DFT-r2SCAN gives Au2 Be2 Cu3 (space group C2/m, No. 12) a volume of 12.2 Å³ per atom.

r2SCAN+U+rVV10 predicts that Fe1 I1 O3 Sr2 (space group P4/nmm, No. 129) has a mean Bader charge (Sr) of 1.57 e, a mean Bader charge (Fe) of 1.78 e, a mean Bader charge (O) of -1.39 e and a mean Bader charge (I) of -0.74 e.

DFT-r2SCAN gives LiBa2OsN4 (space group P21/m) a states at the Fermi level per eV per atom of its element (Ba 5d) of 0.21, a states at the Fermi level per eV per atom of its element (Os 5d) of 0.83 and a states at the Fermi level per eV per atom of its element (N 2p) of 0.24.

DFT-HSE06 gives Bi1 I2 O2 Y1 (space group P4mm, No. 99) a calculated band gap of 2.65 eV.

DFT-r2SCAN gives Tm3Ir (space group Pnma) a wavelength (dip in reflectance) of 460 nm and a reflectance (dip in reflectance) of 42 %.

DFT-r2SCAN predicts that La1 Np1 O6 Sr1 (space group P$\bar{3}$1c, No. 163) has an energy of formation of -3.11 eV per atom.

MACE-MPA-0 (machine-learned potential) gives Cu1 Ta2 (space group Fmmm, No. 69) a lowest optical phonon at the zone centre (negative if imaginary) of 64.57 cm⁻¹.

Experimentally, MgTe (F-43m) has a band gap of 3.5 eV (quoted in the Experimental column of Table 1). DFT-HSE06 predicts that zincblende magnesium telluride has a calculated least direct gap of 3.33 eV.

DFT-r2SCAN gives Ru3 Ta1 (space group Pm$\bar{3}$m, No. 221) a wavelength (dip in reflectance) of 530 nm and a reflectance (dip in reflectance) of 49 %.

DFT-r2SCAN gives Y2Zn3Si (space group Pmc21) a mean Bader charge (Y) of 1.63 e, a mean Bader charge (Zn) of -0.65 e and a mean Bader charge (Si) of -1.31 e.

r2SCAN+rVV10 gives Mo6 O1 Sn2 (space group P$\bar{3}$m1, No. 164) a density of states within about 0.2 eV of the Fermi level of 0.603 states/eV per atom.

DFT-r2SCAN gives AgTi3Se6 (space group R-3) a resistivity times mean free path along worst axis of 169 ×10⁻¹⁶ Ω m².

r2SCAN+rVV10 predicts that Bi1 Ge1 S3 Tl1 (space group P2$_1$/m, No. 11) has a field gradient Vzz (Ge) of -7.98 ×10²¹ V/m², a field gradient's asymmetry (Ge) of 0.07, a quadrupole coupling size (Ge) of 37.8 MHz and a highest NQR line (Ge) of 6.30 MHz.

DFT-r2SCAN gives K1 Li1 S1 (space group P4/nmm, No. 129) a mean phonon frequency (K) of 121 cm-1, a mean phonon frequency (Li) of 328 cm-1 and a mean phonon frequency (S) of 184 cm-1.

DFT-r2SCAN gives Au1 C2 S1 Zr4 (space group P$\bar{6}$m2, No. 187) an electrons per atom (filled shells, S 3p) of 4.6 and a band centre from the Fermi level (filled shells, S 3p) of -5.16 eV.

DFT-HSE06 gives the (111) face of C1 Ca1 O5 Te1 (space group Pbca, No. 61) (outermost layer O, subsurface 3 O, from the bulk band edges) a surface electron affinity of 1.81 eV.

When SrCN2 (phase not stated) is measured, the formation enthalpy is -72.5 kcal/mol (298 K). r2SCAN+rVV10 predicts that alpha-strontium cyanamide (space group Pnma, No. 62) has an energy of formation of -1.01 eV per atom.

DFT-r2SCAN predicts that Ge1 Nb12 Sn3 (space group Pmmm, No. 47) has a mean interband ε2 from 800 to 2500 nm of 45.

DFT-r2SCAN predicts that K$_3$NO$_4$ (potassium orthonitrate) (space group Pnma, No. 62) has an electron Frohlich coupling of 3.74, an electron polaron binding of 167 meV, an electron polaron mass of 1.3 m_e and a mean longitudinal polar phonon of 42 meV.

DFT-r2SCAN gives Ga5 Ni2 Y1 (space group Immm, No. 71) a plasma frequency of 5.21 eV, a rms Fermi velocity of 7.73 ×10⁵ m/s, a resistivity times mean free path of 14.5 ×10⁻¹⁶ Ω m², a lowest plasma frequency of 4.79 eV, a highest plasma frequency of 5.51 eV and a resistivity times mean free path along best axis of 13.0 ×10⁻¹⁶ Ω m².

DFT-r2SCAN predicts that Au3 Ge4 Sr2 Zn1 (space group P$\bar{4}$m2, No. 115) has a width of hyperbolic range of 0.00 eV and a mean interband ε2 from 800 to 2500 nm of 32.

DFT-r2SCAN predicts that Ce1 Ga1 O6 Sb1 (space group P$\bar{3}$1c, No. 163) has an energy above hull of 46 meV/atom, a cohesive energy of 5.33 eV/atom, a density of 6.31 g/cm³ and a formation energy with spin-orbit coupling of -2.389 eV/atom.

DFT-r2SCAN predicts that CuAl5Se8 (space group C2) has a bulk modulus of 46 GPa.

DFT-r2SCAN predicts that Pt2 Zn1 Zr1 (space group Pmmn, No. 59) has a quadrupole coupling size (Zn) of 5.04 MHz and a highest NQR line (Zn) of 1.38 MHz.